{"formula": "In5 N3 P2", "sg": "R3m, No. 160", "xc": "PET-OMat-S (machine-learned potential)", "second-order elastic constant C44 [GPa]": 30.62, "Hill-averaged Poisson ratio": 0.314, "empirically estimated Vickers hardness [GPa]": 5.305, "polycrystalline longitudinal sound velocity [km s⁻¹]": 4.782, "transverse wave speed cT in a polycrystalline solid [km s⁻¹]": 2.490, "θD from elastic constants [K]": 306.2}
{"formula": "Au(001)–NbB(111) interface", "xc": "r2SCAN+rVV10", "W_sep [J/m^2]": 3.18, "work of adhesion (lesser of the work of separation and twice the metal surface energy) [J/m^2]": 2.79, "Young's contact angle [degrees]": 0, "interfacial spacing d [Å]": 1.96}
{"formula": "S1 Te2 Zr1", "sg": "P2_1/m, No. 11", "xc": "r2SCAN+D4", "633 nm reflectivity contrast between light polarizations [points]": 20}
{"formula": "wurtzite beryllium selenide", "xc": "r²SCAN", "nearest-neighbour Be–Se distance [Å]": 2.23}
{"formula": "MgZnSiAl2", "sg": "I4mm", "case": "+3% uniaxial strain along [110]", "xc": "LDA", "near-Fermi-level density of states (DOS, window half-width ≈ 0.2 eV) [states/eV per atom]": 0.324, "E_strain [meV per atom]": 3.324, "tension-positive uniaxial stress [GPa]": 2.078}
{"formula": "Al6 V1 Zr1", "sg": "P4/mmm, No. 123", "xc": "r²SCAN", "μ_V [μB]": 0.19}
{"formula": "alpha-VIr", "xc": "r²SCAN", "absorptive part of the interband relative permittivity at 0.5 eV": 9.4, "absorptive part of the interband relative permittivity at 0.75 eV": 21, "absorptive part of the interband relative permittivity at 1 eV": 29, "absorptive part of the interband relative permittivity at 1.25 eV": 38, "absorptive part of the interband relative permittivity at 1.5 eV": 35, "absorptive part of the interband relative permittivity at 2 eV": 43}
{"formula": "Cu1 Gd1 O2", "sg": "R-3m, No. 166", "xc": "PBEsol+U+SOC", "maximum local spin moment [μB]": 6.803, "magnitude of the largest atomic orbital magnetic moment [μB]": 0.009}
{"formula": "Be1 Hg4 Se5", "sg": "I-4, No. 82", "case": "antisite Hg on the Se sublattice", "xc": "HSE", "(+/2+) level relative to the valence band maximum [eV]": 0.62, "(+/2+) level's depth below the conduction band minimum [eV]": 0.00, "(0/+) level relative to the valence band maximum [eV]": 0.62, "(0/+) level's depth below the conduction band minimum [eV]": 0.00}
{"formula": "Al1 At1 Po1", "sg": "P2_1/c, No. 14", "xc": "r2SCAN+rVV10", "Al 3p PDOS per atom integrated over occupied states": 1.8, "centre of gravity of the occupied Al 3p states with respect to the top of the valence band [eV]": -4.13, "Po 6p PDOS per atom integrated over occupied states": 4.2, "centre of gravity of the occupied Po 6p states with respect to the top of the valence band [eV]": -2.14, "At 6p PDOS per atom integrated over occupied states": 5.2, "centre of gravity of the occupied At 6p states with respect to the top of the valence band [eV]": -1.63}
{"formula": "Ca2 N4 Ti1 Zr1", "sg": "P2/m, No. 10", "case": "(10-1) face, top layer N, then CaTi, from the bulk band edges", "xc": "r²SCAN", "surface ionisation energy [eV]": 3.56}
{"formula": "ferroelectric LiTaO3", "sg": "R3c", "xc": "LAK", "V/N [A^3/atom]": 10.7, "lab value": "volume 10.57 Å³/atom (293 K, diffraction)"}
{"formula": "Al1 Ba1 Pd1", "sg": "P4/nmm, No. 129", "xc": "r2SCAN+rVV10", "density of states at the Fermi level [per eV per atom]": 0.62}
{"formula": "LiFeN", "sg": "Pmn21", "xc": "r²SCAN", "near-Fermi-level density of states (DOS, window half-width ≈ 0.2 eV) [states/eV per atom]": 0.294}
{"formula": "Bi1 O6 Sb1 Sc1", "sg": "P-31c, No. 163", "xc": "r²SCAN", "nearest-neighbour Sb–O distance [Å]": 1.99, "nearest-neighbour Sc–O distance [Å]": 2.10, "nearest-neighbour Bi–O distance [Å]": 2.28}
{"formula": "Cu1 Ga3 Yb1", "sg": "C2/m, No. 12", "xc": "r²SCAN", "optical absorption per unit volume of a small spherical particle in water between 400 and 700 nm [μm²/μm³]": 15, "optical absorption per unit volume of a small spherical particle in water between 700 and 1350 nm [μm²/μm³]": 6.0}
{"formula": "S2 Se2 Sn1 Sr2", "sg": "P2_1/m, No. 11", "xc": "r2SCAN+rVV10", "effective mass of holes in the b direction [m_0]": 0.29, "hole effective mass at 7° from the normal to the ab plane [m_0]": 1.6, "mh at 7° to [100] [m_0]": 1.8}
{"formula": "F6 Mg1 O2 V2", "sg": "P1, No. 1", "xc": "r2SCAN+U", "effective mass of holes in the [1−10] direction [m_0]": 9.0}
{"formula": "Ca2 Ga2 Mg3", "sg": "C2/m, No. 12", "xc": "r²SCAN", "Ga quadrupolar coupling constant CQ (absolute value) [MHz]": 16.7, "highest zero-field quadrupole resonance frequency of the Ga nuclei [MHz]": 8.94}
{"formula": "C5 Ca4 Ni3", "sg": "C2/m, No. 12", "case": "electrons in the conduction band", "xc": "HSE06+SOC", "peak relaxation-time-normalized power factor at 300 K [×10¹⁰ W/(m K² s)]": 0.90, "peak relaxation-time-normalized power factor at 600 K [×10¹⁰ W/(m K² s)]": 3.2, "peak relaxation-time-normalized power factor at 900 K [×10¹⁰ W/(m K² s)]": 6.4}
{"formula": "C1 N3 Nb3 Ta1", "sg": "P3m1, No. 156", "xc": "HSE", "calculated VBM–CBM gap [eV]": 0.00}
{"formula": "Bi2 Br1 Er1 O4", "sg": "P4/mmm, No. 123", "case": "T = 300 K", "xc": "r²SCAN", "κL along a [W/(m K)]": 9.2, "lattice thermal conductivity along [010] [W/(m K)]": 9.2, "lattice part of the thermal conductivity along c [W/(m K)]": 1.4}
{"formula": "Cs2Pd(N3)4 (cesium tetraazidopalladate(II))", "sg": "P2_1/c, No. 14", "case": "N-site vacancy, 4e Wyckoff site, (x, y, z) = (0.16, 0.68, 0.63)", "xc": "r2SCAN with HSE06 band edges", "remark": "Its formation energy is below zero at every Fermi level, so either the crystal takes up this defect in bulk, or a competing phase that would limit it isn't listed", "no. of unpaired e⁻ (charge +1)": 0.00, "no. of unpaired e⁻ (charge 0)": 1, "no. of unpaired e⁻ (charge -1)": 0.00}
{"formula": "Mg1 Pd2", "sg": "C2/m, No. 12", "xc": "r²SCAN", "reflectivity at 450 nm [%]": 56, "reflectivity at 550 nm [%]": 60, "reflectivity at 633 nm [%]": 63, "reflectivity at 650 nm [%]": 62}
{"formula": "Ag2MgGeSe4", "sg": "I-4", "xc": "r2SCAN+SOC", "remark": "The undoped crystal's own electrons and holes change the coefficient by 10 μV/K or more up to 10¹⁸ per cm³ at 900 K, and the second set's often at heavier doping and lower temperature too. Those values hang on the gap, and on giving electrons and holes the same relaxation time. r2SCAN usually makes a gap too narrow. HSE06 gives these bands a gap of 1.54 eV", "intrinsic a-axis thermopower at 600 K [μV/K]": -640, "intrinsic a-axis thermopower at 900 K [μV/K]": -440, "thermoelectric power of the undoped crystal parallel to the c axis at 600 K [μV/K]": -619, "thermoelectric power of the undoped crystal parallel to the c axis at 900 K [μV/K]": -435}
{"formula": "As1 Se1 Th1", "sg": "P4/nmm, No. 129", "xc": "r²SCAN", "Drude plasma frequency [eV]": 4.84, "root mean square (RMS) electron velocity on the Fermi surface [×10⁵ m/s]": 8.34, "ρ·λ [×10⁻¹⁶ Ω m²]": 19.6, "minimum plasma frequency [eV]": 1.15, "plasma frequency along the direction where it is highest [eV]": 5.87, "best-axis ρλ [×10⁻¹⁶ Ω m²]": 13.7}
{"formula": "HfZrTiTe6", "sg": "R3", "xc": "HSE06+D3(BJ)", "near-Fermi-level density of states (DOS, window half-width ≈ 0.4 eV) [states/eV per atom]": 0.264}
{"formula": "PdNb2S6", "sg": "C2/m", "case": "at 1 GPa", "xc": "rVV10", "V/N [A^3/atom]": 19.5}
{"formula": "Al3 Ni2 Ru1", "sg": "P4/mmm, No. 123", "xc": "GGA-PBEsol", "bulk modulus B [GPa]": 184}
{"formula": "RbInS2", "sg": "C2/c", "case": "(110) surface, ending in 2 S over In", "xc": "r2SCAN+rVV10", "surface formation energy [J/m^2]": 0.50}
{"formula": "Mn3 Rb2 Se4", "sg": "Ibam, No. 72", "xc": "r2SCAN+rVV10", "nearest-neighbour Mn–Se distance [Å]": 2.52, "nearest-neighbour Rb–Se distance [Å]": 3.54}
{"formula": "Al4Te3SeAt4", "sg": "P1", "case": "at 0.5 GPa", "xc": "HSE06+D3", "cell length a [Å]": 8.106, "unit cell dimension b [Å]": 8.162, "c lattice constant [Å]": 8.490, "mass density [g/cm^3]": 5.376, "avg. NN distance rNN [Å]": 2.554, "minimum first-shell coordination distance d_min of Al [Å]": 2.458}